{"compound": "orthorhombic BaYCuTe3", "space_group": "Cmcm", "method": "HSE06", "calculated lowest direct bandgap [eV]": 1.53, "density [g/cm^3]": 5.91, "signed distance to the hull of all other phases (positive above) [meV per atom]": -38}
{"compound": "tetragonal Cs2TaBr5Cl", "space_group": "I4mm", "method": "r2SCAN+rVV10", "calculated lowest direct bandgap [eV]": 0.43, "calculated band gap with SOC [eV]": 0.40}
{"compound": "tetragonal Cs3KPo2", "space_group": "P-4m2", "method": "HSE06", "calculated lowest direct bandgap [eV]": 2.17, "calculated band gap with SOC [eV]": 1.54, "calculated Eg^dir (with SOC) [eV]": 1.59}
{"compound": "rhombohedral Na2Mg2NiGa4Al18Ti2O41", "space_group": "R3m", "method": "HSE06", "calculated lowest direct bandgap [eV]": 3.22}
{"compound": "trigonal magnesium hexafluorogermanate", "space_group": "P312", "method": "HSE06", "calculated lowest direct bandgap [eV]": 8.68, "calculated band gap with SOC [eV]": 8.54}
{"compound": "triclinic Ag2F5", "space_group": "P-1", "method": "HSE06", "calculated lowest direct bandgap [eV]": 1.89}
{"compound": "monoclinic Sr2GeSe4", "space_group": "P2_1/m", "method": "HSE06", "calculated lowest direct bandgap [eV]": 2.30, "observed": "Sr2GeSe4 (Ama2): band gap 2.0 eV (optical)"}
{"compound": "HfZr2Ta2O11", "space_group": "Pnna", "method": "HSE06", "calculated lowest direct bandgap [eV]": 4.82}
{"compound": "RbAuI6", "space_group": "P-1", "method": "HSE06", "calculated lowest direct bandgap [eV]": 1.63, "calculated band gap with SOC [eV]": 1.23, "calculated Eg^dir (with SOC) [eV]": 1.53}
{"compound": "orthorhombic TlBa2LaO5", "space_group": "Cmc2_1", "method": "HSE06", "calculated lowest direct bandgap [eV]": 2.36, "calculated band gap with SOC [eV]": 2.22, "calculated Eg^dir (with SOC) [eV]": 2.35}
{"compound": "C3H13Cl2N3OPt", "space_group": "P-1", "method": "HSE06", "calculated lowest direct bandgap [eV]": 3.48, "calculated band gap with SOC [eV]": 3.32, "calculated Eg^dir (with SOC) [eV]": 3.39}
{"compound": "GdYAg2Se4", "space_group": "Cmm2", "method": "HSE06", "calculated lowest direct bandgap [eV]": 1.83}